stishovite (SiO2) (at 5 gigapascals) was studied in DFT (PBEsol), where its lowest zone-centre optic mode frequency (negative when imaginary) equals 210.1 1/cm, its average κ_L at 300 K equals 97.47 W/mK, its κ_lat ⊥ c at 300 K equals 77.75 W/mK, its c-axis κ_lat at 300 K equals 136.9 W/mK and its average lattice thermal conductivity of the isotopically pure crystal at 300 K equals 99.92 W/mK. As measured, SiO2 (P42/mnm) at ambient pressure has a thermal conductivity of 80 W/(m K) (single crystal, 295 K, time-domain thermoreflectance).

MoSiC2 [P63mc] was studied in PET-OMAD-S (machine-learned potential), where its lowest zone-centre optic mode frequency (negative when imaginary) equals 64.74 1/cm.

Within PBE+D3, InTe [P6_3/mmc, No. 194] (biaxial ε_∥ = -1.2%, (0001) plane) is found to have a lowest zone-centre optic mode frequency (negative when imaginary) of 21.44 1/cm.

Within DFT (PBEsol), PdTe2 [P-3m1] (-1.2% biaxial strain in the (0001) plane) is found to have a lowest zone-centre optic mode frequency (negative when imaginary) of 83.56 1/cm, a ρ_ab (phonon-limited, 300 K) of 16.89 micro-ohm cm, a 300 K lattice-scattering resistivity along c of 19.75 micro-ohm cm, a λ_ep of 0.535 and an electron MFP at 300 K of 8.094 nm. As measured, unstrained PdTe2 (P-3m1) has a resistivity of 23 μΩ cm (single crystal, 295 K, electrical transport) and an electron–phonon coupling constant of 0.59 (polycrystal, by McMillan's formula, McMillan formula with mu* = 0.13). As measured, unstrained PdTe2 (layered transition metal dichalcogenide, P-3m1) has a resistivity of 44 μΩ cm (single crystal, in the basal plane, 295 K, four-point resistivity).

B2NP [P3m1, No. 156] was studied in PET-OMat-S (machine-learned potential), where its lowest zone-centre optic mode frequency (negative when imaginary) equals 269.9 1/cm, its average κ_L at 300 K equals 39.85 W/mK, its κ_lat ⊥ c at 300 K equals 35.29 W/mK, its c-axis κ_lat at 300 K equals 48.97 W/mK and its average lattice thermal conductivity of the isotopically pure crystal at 300 K equals 41.08 W/mK.

Cu3Au-type HfIr3 was studied in DFT (PBEsol), where its lowest zone-centre optic mode frequency (negative when imaginary) equals 134.6 1/cm and its electron MFP at 300 K equals 9.531 nm.

Within SevenNet-l3i5 (machine-learned potential), tetragonal Pt2Si (+3.38% [100]/[001] shear strain) (remark: doubtful: this method may have relaxed the cell to another structure than the given one) is found to have a lowest zone-centre optic mode frequency (negative when imaginary) of 125.8 1/cm.

Within MACE-MPA-0 (machine-learned potential), TiAgAl2 [P4/mmm] is found to have a lowest zone-centre optic mode frequency (negative when imaginary) of 131.4 1/cm.

Within DFT (PBE), LiGa [Fd-3m, No. 227] (biaxial ε_∥ = -2%, (001) plane) is found to have a lowest zone-centre optic mode frequency (negative when imaginary) of 165.2 1/cm.

GaBP2 [P-6m2] was studied in rev-vdW-DF2, where its lowest zone-centre optic mode frequency (negative when imaginary) equals -206.9 1/cm.

antifluorite Li2Te was studied in DFT (PBEsol), where its lowest zone-centre optic mode frequency (negative when imaginary) equals 258.5 1/cm.

Within DFT (PBEsol), hexagonal delafossite CuScO2 is found to have a lowest zone-centre optic mode frequency (negative when imaginary) of 51.80 1/cm, an average κ_L at 300 K of 16.18 W/mK, a κ_lat ⊥ c at 300 K of 14.30 W/mK, a c-axis κ_lat at 300 K of 19.94 W/mK and an average lattice thermal conductivity of the isotopically pure crystal at 300 K of 16.43 W/mK.

Within WC, ZnO (uniaxial strain ε = +0.75% along [0001]) is found to have a lowest zone-centre optic mode frequency (negative when imaginary) of 81.90 1/cm.

Within EAM (force field), hcp Ag (biaxial ε_∥ = +0.5%, (0001) plane) is found to have a lowest zone-centre optic mode frequency (negative when imaginary) of 79.28 1/cm.

Within DFT (PBEsol), vacancy-ordered double perovskite Cs2SnCl6 [Fm-3m] (+0.5% biaxial strain in the (001) plane) is found to have a lowest zone-centre optic mode frequency (negative when imaginary) of 45.21 1/cm.

Within DFT (PBEsol), NbTiN2 [R3m, No. 160] is found to have a lowest zone-centre optic mode frequency (negative when imaginary) of 145.9 1/cm.